Computed values

Compound & Symmetry & System & Functional & Result & experiment \\
\hline
C10H9N3 & P-1 & at 1.5 GPa & HSE06+D3 & lattice constant a 7.352 Å; b 7.778 Å; c 8.165 Å; ρ 1.429 g cm⁻³; nearest-neighbor distance averaged over all atoms 1.149 Å; minimum distance from N to its nearest neighbors 1.157 Å & C10H9N3 (P-1): a = 8.008, b = 8.161, c = 8.197 Å (single crystal, 200 K, single-crystal X-ray diffraction, on the paper's own axes) \\
CsCl-type FeSi & - & +1% biaxial strain in the (111) plane & r2SCAN meta-GGA & lattice constant a 2.736 Å; ρ 6.804 g cm⁻³; nearest-neighbor distance averaged over all atoms 2.339 Å; minimum distance from Si to its nearest neighbors 2.339 Å; first-shell Si bond distance (max.) 2.380 Å; (111) out-of-plane strain -0.919 % & FeSi (Pm-3m): a = 2.77 Å (film, X-ray diffraction); unstrained FeSi (P213): density = 6.1 g/cm³ (300 K) \\
ordered NaGaS$_{1.5}$Se$_{0.5}$ & P3m1, No. 156 & at 3 GPa & r2SCAN+D3(BJ) & lattice constant a 3.546 Å; c 16.28 Å; ρ 3.379 g cm⁻³; nearest-neighbor distance averaged over all atoms 2.453 Å; mean distance between the sodium site and the 4 closest atoms 2.692 Å & - \\
Ti$_3$AlC$_2$ (titanium aluminum carbide) & P6$_3$/mmc, No. 194 & - & BLYP & lattice constant a 3.118 Å; c 18.791 Å & a = 3.084, c = 18.63 Å (powder, Powder XRD) \\
Na-Hg-Ca-Bi compound Na$_2$Hg$_2$CaBi$_2$ & R$\bar{3}$m, No. 166 & -2% biaxial strain in the (0001) plane & r2SCAN meta-GGA & lattice constant a 5.121 Å; c 27.18 Å; ρ 7.304 g cm⁻³; nearest-neighbor distance averaged over all atoms 3.155 Å; minimum distance from Bi to its nearest neighbors 3.067 Å; first-shell Bi bond distance (max.) 3.646 Å & - \\
BaZrN$_2$ (barium zirconium nitride) & P4/nmm, No. 129 & - & HSE06 hybrid DFT & lattice constant a 4.150 Å; c 8.405 Å; ρ 5.887 g cm⁻³; nearest-neighbor distance averaged over all atoms 2.230 Å; minimum distance from N to its nearest neighbors 1.985 Å; first-shell N bond distance (max.) 2.203 Å & a = 4.161, c = 8.392 Å (powder, diffraction) \\
HgGeSe & P3m1, No. 156 & - & r2SCAN+rVV10 & lattice constant a 3.903 Å; ρ 7.795 g cm⁻³; nearest-neighbor distance averaged over all atoms 2.748 Å & - \\
RbAuF6 & R-3 & +1% biaxial strain in the (0001) plane & HSE06 hybrid DFT & lattice constant a 7.880 Å; c 7.712 Å; ρ 4.762 g cm⁻³; minimum distance from Rb to its nearest neighbors 3.073 Å; first-shell Rb bond distance (max.) 3.124 Å & unstrained RbAuF6 (R-3): a = 7.638 Å (powder X-ray diffraction) \\
V$_3$NbAl$_2$N$_2$ (vanadium niobium aluminum nitride) & P3m1, No. 156 & -1.5% biaxial strain in the (11-20) plane & r2SCAN meta-GGA & lattice constant a 2.861 Å; c 13.28 Å; ρ 5.708 g cm⁻³; nearest-neighbor distance averaged over all atoms 2.183 Å; minimum distance from V to its nearest neighbors 1.978 Å; first-shell V bond distance (max.) 2.012 Å & - \\
CdEuGeSe$_4$ & Ama2, No. 40 & - & r2SCANh & lattice constant a 10.805 Å; b 10.701 Å; c 6.707 Å & a = 10.752, b = 10.627, c = 6.674 Å (293 K, X-ray diffraction, on the paper's own axes) \\
eulytine (Bi$_4$Si$_3$O$_{12}$) & - & - & r2SCAN+D3 & lattice constant a 10.253 Å & a = 10.287 Å (diffraction) \\
Hg5ZnS3Se3 & P3m1 & P substituting for Se (site 1 of 3), 1 in 9 & r2SCAN meta-GGA & lattice constant a 4.186 Å; c 20.83 Å; mean dopant-site bond length (CN = 4) 2.447 Å; relative change in volume per atom -1.031 % & - \\
cubic InN & - & - & r2SCAN meta-GGA & lattice constant a 4.999 Å; ρ 6.849 g cm⁻³; nearest-neighbor distance averaged over all atoms 2.165 Å; minimum distance from In to its nearest neighbors 2.165 Å; first-shell In bond distance (max.) 2.165 Å & a = 4.98 Å (3C, 298 K), density = 6.97 g/cm³ (cubic, X-ray) \\
Ti$_3$AlB$_4$ (titanium aluminum boride) & Pmmm, No. 47 & - & r2SCAN meta-GGA & lattice constant a 3.030 Å; b 3.291 Å; c 8.227 Å & - \\
Ir-Co-Ni compound IrCo$_8$Ni$_3$ & P3m1, No. 156 & Ni-site Mn (site 3 of 3), 11.1% Mn & r2SCAN meta-GGA & lattice constant a 2.532 Å; c 24.24 Å; mean dopant-site bond length (CN = 12) 2.527 Å; relative change in volume per atom 0.648 % & - \\
Sr2FeMoSe6 & Fm-3m & - & DFT (PBEsol) & lattice constant a 9.825 Å; ρ 5.609 g cm⁻³; nearest-neighbor distance averaged over all atoms 2.638 Å & - \\
Mg-Zn-In compound MgZnIn & F$\bar{4}$3m, No. 216 & - & r2SCAN meta-GGA & lattice constant a 6.374 Å; ρ 5.246 g cm⁻³; nearest-neighbor distance averaged over all atoms 2.760 Å; mean bond length at the Zn site for 8-fold coordination 2.760 Å & - \\
chalcopyrite SnCdAs$_2$ & - & - & r2SCAN0 & lattice constant a 6.107 Å; c 11.934 Å & a = 6.09, c = 11.94 Å \\
Pt$_2$ZrSSe$_5$ & P3m1, No. 156 & +2.25% uniaxial strain along [0001] & r2SCAN+D3(BJ) & lattice constant a 3.700 Å; c 16.91 Å; ρ 7.521 g cm⁻³; nearest-neighbor distance averaged over all atoms 2.546 Å; minimum distance from S to its nearest neighbors 2.435 Å; first-shell S bond distance (max.) 2.435 Å & - \\
delta′-NbN & P6$_3$/mmc, No. 194 & Nb-site Cu, 1 in 18 & r2SCAN meta-GGA & lattice constant a 2.974 Å; c 5.542 Å; mean dopant-site bond length (CN = 6) 2.273 Å; relative change in volume per atom -0.423 % & - \\
V-Rh compound VRh$_3$ & Pm$\bar{3}$m, No. 221 & +2.4% biaxial strain in the (111) plane & r2SCAN meta-GGA & lattice constant a 3.825 Å; ρ 10.68 g cm⁻³; nearest-neighbor distance averaged over all atoms 2.673 Å; minimum distance from V to its nearest neighbors 2.673 Å; first-shell V bond distance (max.) 2.736 Å; (111) out-of-plane strain -1.192 % & unstrained VRh3 (Pm-3m): a = 3.784 Å (diffraction) \\
Dy$_2$Ba$_3$P$_4$S$_{16}$ & Pbcn, No. 60 & - & revPBE+D3 & lattice constant a 18.840 Å; b 10.131 Å; c 12.461 Å & a = 19.112, b = 10.265, c = 12.602 Å (293 K, diffraction, on the paper's own axes) \\
TiMnO$_4$ (titanium manganese oxide) & P2$_1$/c, No. 14 & +2% biaxial strain in the (001) plane & r2SCAN meta-GGA & lattice constant a 5.470 Å; b 4.599 Å; c 5.306 Å; ρ 4.574 g cm⁻³; nearest-neighbor distance averaged over all atoms 1.900 Å; minimum distance from Mn to its nearest neighbors 1.888 Å & - \\
PbSnSeTe & P4/nmm, No. 129 & -1.5% biaxial strain in the (001) plane & rev-vdW-DF2 & lattice constant a 4.360 Å; c 12.58 Å; ρ 7.398 g cm⁻³; nearest-neighbor distance averaged over all atoms 3.021 Å; minimum distance from Pb to its nearest neighbors 3.085 Å; first-shell Pb bond distance (max.) 3.229 Å & - \\